Calculated properties

| Crystal | Space group | Case | Functional | Remark | Result | measured |
|---|---|---|---|---|---|---|
| wurtzite ZnS | P6_3mc, no. 186 | at 2.5 GPa | PET-OMAD-S (machine-learned potential) | without LO-TO splitting | top optical phonon 354 cm-1 | ZnS (F-43m) at ambient pressure: highest zone-centre phonon 277.5 cm⁻¹ (16 K, Raman scattering) |
| Rb | Im-3m | -1.6% biaxial strain in the (001) plane | DFT (PBEsol) | doubtful: the k-mesh, or the interpolation on it, may be too coarse | energy relative to the unstrained cell -0.893 meV/atom; mean in-plane stress, positive in tension 0.042 GPa | - |
| Y3GaAlSi4 | P3m1 | - | DFT (PBEsol) | - | volume 19 Å³/atom | - |
| Ca3Fe2O5Cl2 | Fmm2, no. 42 | - | DFT (r2SCAN) | - | net moment 0.0 μB/atom | - |
| theta-TaN | P-6m2 | +4.5% uniaxial strain along [0001] | DFT (r2SCAN) | - | volume 11 Å³/atom | unstrained TaN (P-6m2): volume 10.78 Å³/atom (diffraction) |
| W2Ge3 | I4/mmm, no. 139 | - | DFT (r2SCAN) | - | density 12.85 g/cm³; mean distance to the nearest neighbour 2.680 Å; lattice constant a 3.253 Å; lattice constant c 14.30 Å; mean distance from the Ge site to its 10 nearest neighbours 2.741 Å | - |
| KTaCl6 | P312, no. 149 | - | r²SCAN+rVV10 | - | density 2.98 g/cm³; cohesive energy 3.96 eV/atom | - |
| Cu3Al2RhO6 | C2/m, no. 12 | - | DFT (PBEsol) | - | shear modulus (Hill average) 69.49 GPa; Young's modulus (Hill average) 184.9 GPa; highest zone-centre vibration of the computed cell 710.6 cm⁻¹; energy of mixing from CuRhO2 and CuAlO2 in the R-3m structure -11.46 meV/atom; Poisson's ratio (Hill average) 0.331; longitudinal speed of sound in a polycrystal 6.821 km/s | - |
| B2NAs | P-4m2, no. 115 | at 9 GPa | DFT (LDA) | - | volume 9 Å³/atom | - |
| KLaS2 | R-3m, no. 166 | - | DFT (LDA) | - | volume 27 Å³/atom | volume 28.79 Å³/atom (300 K, diffraction) |
| CsBaF3 | R-3, no. 148 | - | DFT (r2SCAN) | - | volume 26 Å³/atom | - |
| Ca3Ir4Si4 | I-43m, no. 217 | - | DFT (r2SCAN) | - | density 8.14 g/cm³; energy above competing phases -11 meV/atom; cohesive energy 5.82 eV/atom; states at Fermi level 0.46 per eV per atom | - |